First-principles data

As measured, Cs2S (Pnma) has a volume of 39.93 Å³/atom (diffraction).
Q: What does PET-OMat-S+D3(BJ) (machine-learned potential) give for Cs2S (Fm-3m)?
A: The average volume per atom is 44 Å3/atom.

Q: What does r²SCAN give for Rh2(SeO3)3 (P63/m)?
A: The mh (∥ ab) is 37 m₀ and the hole effective mass along [001] is 1.5 m₀.

Q: What does r²SCAN+rVV10 give for cubic YPd3(110) on an orthorhombic perovskite YScO3(001) substrate?
A: The smallest cross-interface atomic separation is 2.17 Å.

Q: What does r²SCAN give for Nb5Pt4Zn (P4/mmm)?
A: The interband imaginary permittivity ε″ at 3 eV is 18 and the interband imaginary permittivity ε″ at 5 eV is 12.

Task: estimate the PBEsol result for VNb2 (Cmmm).
Answer: density of electronic states g(E) within roughly 0.2 eV on either side of the Fermi level 1.626 states/eV per atom

Q: What does r²SCAN+rVV10 give for NH4F·NH3 (Pca21)?
A: The mean on-site interatomic force constant (IFC) for N is 856 N/m, the mean on-site interatomic force constant (IFC) for H is 248 N/m and the mean on-site interatomic force constant (IFC) for F is 58 N/m.

Q: What does r²SCAN give for AgAu6Zn2 (C2/m)?
A: The ⟨V_Bader⟩(Ag) is 15.7 Å^3, the ⟨V_Bader⟩(Au) is 18.7 Å^3 and the ⟨V_Bader⟩(Zn) is 11.7 Å^3.

Q: What does rev-vdW-DF2 give for the (11-20) surface of HfTa3C2As2 (P3m1) (6.6 Å film)?
A: The density of electronic states g(E) within roughly 0.2 eV on either side of the Fermi level is 0.548 states/eV per atom.

Q: What does r²SCAN give for recoil-free γ-ray resonance absorption by tin-119 in LaNiRhSnP (P4/nmm)?
A: The Sn isomer shift relative to CaSnO3 or SnO2 is 1.66 mm/s, the quadrupolar splitting for Sn is 1.34 mm/s, the tin electric field gradient (Vzz) is -16.2 ×10²¹ V/m² and the (Vxx − Vyy)/Vzz at the Sn site is 0.00.

Q: What does r²SCAN give for ScGe3 (Cmcm)?
A: The Sc phonon band center is 204 cm^-1 and the Ge phonon band center is 148 cm^-1.

Task: estimate the r²SCAN+rVV10 result for H2O (C2221).
Answer: shortest H–O bond length 0.99 Å

Task: estimate the r²SCAN result for Sc2BiSe (P63/mmc).
Answer: mass density 6.54 g/cc, ΔE vs. competing phases 86 meV atom⁻¹, E_coh 4.47 eV/atom and D(EF) 0.57 per eV per atom

Q: What does r²SCAN give for Mg3Ag7Ga2 (I4/mmm)?
A: The gallium electric field gradient (Vzz) is 2.11 ×10²¹ V/m², the (Vxx − Vyy)/Vzz at the Ga site is 0.00, the unsigned quadrupole coupling constant (QCC) of Ga is 8.72 MHz and the max. NQR freq. (Ga) is 4.36 MHz.

Q: What does r²SCAN give for BaNiIn4 (Pmma)?
A: The width of the hyperbolic frequency range is 0.00 eV and the mean ε2 over 800–2500 nm (interband only, no Drude term) is 38.

Q: What does r²SCAN give for InGa2N3 (Cmc21) (remark: signs depend on the cell's orientation)?
A: The electro-optical coefficient r33 is -1.29 pm/V, the electro-optical coefficient r13 is 0.90 pm/V, the electro-optical coefficient r23 is 0.56 pm/V, the electro-optical coefficient r51 is 0.53 pm/V and the electro-optical coefficient r42 is 0.20 pm/V.

Q: What does r²SCAN+rVV10 with HSE06 band edges give for the point defect V_As in SrAs (P-62m) (Wyckoff site 4h, x = 1/3, y = 2/3, z = 0.21, optimal growth conditions for forming this defect) (remark: further charges may be stable)?
A: The formation energy for EF in the middle of the band gap is 0.72 eV.